Computed values

r2SCAN+U gives FeKRbO3 in P-1 a theoretical minimum vertical gap between the valence and conduction bands of 1.33 eV. r2SCAN+rVV10 gives Cu15Si4(100) [I-43d] grown on CaIr2P2(10-10) [P3221] (remark: this method failed a lab check: work of separation) an ideal work of separation (W_sep) of 2.34 J/m2. DFT (r2SCAN) gives NpPbCsO6 in Imma an electron density-of-states effective mass of 28 m_e, an effective density of states at the conduction band edge at 300 K of 3.7e+21 cm⁻³, an energy separation to the next conduction band of 0.00 eV, a hole effective mass mh* of 2.5 m_e, a mdh* of 2.7 m_e and an effective density of states at the valence band edge at 300 K of 1.1e+20 cm⁻³. PET-MAD-S 1.6 (machine-learned potential) gives FrTl2NbSe4 in I-42m an average volume per atom of 35.5 Å³/atom. hybrid DFT (HSE06) gives BiFeLa3 in R3m a lowest zone-centre optic mode frequency (negative when imaginary) of -73.84 1/cm. Boltzmann equation in r2SCAN predicts that AlInAg2Te4 in I-4 (temperature: 300) has a BTE-calculated mean phonon thermal conductivity κph at 300 K using the r²SCAN functional of 1.58 W/(m·K), a κ_lat along the lowest-conductivity axis (T = 300 K, BTE, r²SCAN) of 1.55 W/(m·K), a κL,max/κL,min at 300 K (r2SCAN, BTE) of 1.03, a mean relative phonon linewidth at 300 K (BTE, r2SCAN) of 3.40 % and a coherence fraction κC/(κP + κC) at 300 K from r2SCAN BTE calculations of 4.61 %. r2SCAN+U+rVV10 predicts that β-NiO2H2 has an average volume per atom of 7.6 Å³/atom. Measurements on NiO2H2 (P-3m1) find a volume of 7.80 Å³/atom (293 K, diffraction). r2SCAN+rVV10 gives NaK4I5 in R-3m a m* of holes parallel to the (001) plane of 3.7 m_e and a m*h,∥c of 8.1 m_e. DFT (r2SCAN) predicts that Ir4ScSr2Ge3 in P-4m2 has an ε2 at 0.5 eV excluding the intraband (Drude) term of 42, an ε2 at 0.75 eV excluding the intraband (Drude) term of 28, an ε2 at 1 eV excluding the intraband (Drude) term of 18, an ε2 at 1.25 eV excluding the intraband (Drude) term of 21, an ε2 at 1.5 eV excluding the intraband (Drude) term of 19 and an ε2 at 2 eV excluding the intraband (Drude) term of 14. rev-vdW-DF2 predicts that BaAu2O4 in I41/a has a theoretical electronic band gap of 1.44 eV. DD-RSH-CAM predicts that rhombohedral BiBa2SbO6 (-2% biaxial strain in the (0001) plane) has a theoretical electronic band gap of 3.67 eV. HISS gives BiSb3S4Te2 in Cm (+1% uniaxial strain along [010]) a theoretical Eg^dir of 1.057 eV. DFT (r2SCAN) gives Fe_i migration in YF3 in Pnma (orthorhombic, q = 0, unpaired electrons: 2) (remark: The lowest form's or the saddle's largest moves, in the smaller cell and then in HSE06, add up to over 0.8 Å, so HSE06's value is less sure) a migration energy barrier along the [0 1 0] direction of 0.39 eV and an upper bound on the 3D migration barrier of 1.04 eV. DFT (r2SCAN) gives PbK2O3 in Cmc21 a modulus of elasticity in shear of 19 GPa and an elastic modulus of 50 GPa. DFT (r2SCAN) predicts that ZnCo2CrC in P4/mmm has a theoretical electronic band gap of 0.00 eV. r2SCAN+U gives Nd2Co(SO4)2(TeO3)2 in P-1 a 5d orbital population per Nd atom (occupied states) of 1.1, a centroid of the occupied Nd 5d PDOS (E_VBM = 0) of -4.01 eV, a 3d orbital population per Co atom (occupied states) of 7.2, a centroid of the occupied Co 3d PDOS (E_VBM = 0) of -2.26 eV, a 5s orbital population per Te atom (occupied states) of 1.3 and a centroid of the occupied Te 5s PDOS (E_VBM = 0) of -8.35 eV. hybrid DFT (HSE06) predicts that Cl on O's site in Ag6Mo10O33 in P-1 (site 2i at 0.04 0.62 0.63) has a donor level (0/+) above Ev of 1.44 eV, a donor level (0/+) below Ec of 1.68 eV, an acceptor level (-/0) above Ev of 2.91 eV and an acceptor level (-/0) below Ec of 0.21 eV. r2SCAN with the gap of HSE06, with independent particles gives HgTeO4 in P2/c a max. principal optical refractive index extrapolated to zero photon energy of 2.06 and a single-oscillator energy E0 of 8.3 eV. MACE-MPA-0 (machine-learned potential) gives NbV2CrN4 in C2/m a Hill-averaged shear modulus GH of 77.55 GPa, a VRH Young's modulus of 200.4 GPa, a Hill-averaged Poisson ratio of 0.292, a vL (polycrystal) of 6.228 km/s, a polycrystalline transverse sound velocity of 3.374 km/s and a Debye temperature from elastic constants of 534.5 K. DFT (r2SCAN) gives Ni2AuCuCo in Pmn21 (2 + 2 superlattice) a magnetic moment per atom of 0.63 μ_B/atom. DFT (r2SCAN) gives Hf3Ni2Cu3 in P-62m a plasma energy of 3.72 eV, a Fermi velocity vF (rms) of 3.67 ×10⁵ m/s, a ρλ of 14.7 ×10⁻¹⁶ Ω m², a lowest Drude plasma frequency of 2.86 eV, a highest plasma frequency ωp in any direction of 5.00 eV and an electrical resistivity times electron mean free path (ρ·λ) for transport along the best axis of 9.09 ×10⁻¹⁶ Ω m². PBEsol+DMFT at 600 K with a fixed double counting gives Al6CuPd3Fe2 in P-3m1 (double counting: fixed, bands: pbesol, kelvin: 600) a smaller of the magnetic-ion shares of the valence and conduction band edge states in DMFT, taken as 0 when no gap exists or a wide band sets it of 0.00 %. hybrid DFT (HSE06) predicts that the (001) surface of VOF3 in P21/c (ending in F over F, from the bulk band edges) has a surface ionization energy of 11.44 eV. r2SCAN+rVV10 predicts that C12H12BrIO2 in P-1 has an EFG tensor eigenvalue Vzz for I of 107 ×10²¹ V/m², an I quadrupolar asymmetry parameter ηQ of 0.02, a magnitude of CQ(I) of 1775 MHz, a highest pure quadrupole resonance frequency of iodine of 532 MHz, an EFG tensor eigenvalue Vzz for Br of 74.1 ×10²¹ V/m² and a Br quadrupolar asymmetry parameter ηQ of 0.11.